| Crystal | Space group | System | expt. | Functional | Result |
|---|---|---|---|---|---|
| dhcp Au | - | - | Au (fcc, Fm-3m): resistivity 2.2 μΩ cm (293 K) | PBEsol + SOC | intrinsic resistivity at 300 K 3.4 μΩ-cm |
| Y3Te2Se | I4/mmm | - | - | r²SCAN+rVV10 | visible transmittance T_vis at a film thickness of 10 nm 69 %; spectral width of the hyperbolic regime 0.30 eV; average interband dielectric loss factor ε″ over the 800–2500 nm band 15 |
| rock salt SnTe | Fm-3m | - | shear modulus 20.8 GPa (isotropic average of measured elastic constants), Young's modulus 51.2 GPa (ultrasonic pulse echo), Poisson's ratio 0.3 (ultrasonic pulse echo), C11 109.3 GPa (cubic, 293 K), C12 7.5 GPa (298 K) | r²SCANh | polycrystalline shear modulus G 30.6 GPa; effective isotropic Young modulus Y 74.5 GPa; ν (polycrystalline) 0.218; elastic constant C11 128 GPa; elastic constant C12 2.3 GPa; elastic constant C13 2.3 GPa |
| Ba6SiGeO2 | Imm2 | at 2 GPa | - | DFT (r2SCAN) | frequency of the lowest Γ-point optical mode (negative values denote imaginary frequencies) 11.55 1/cm |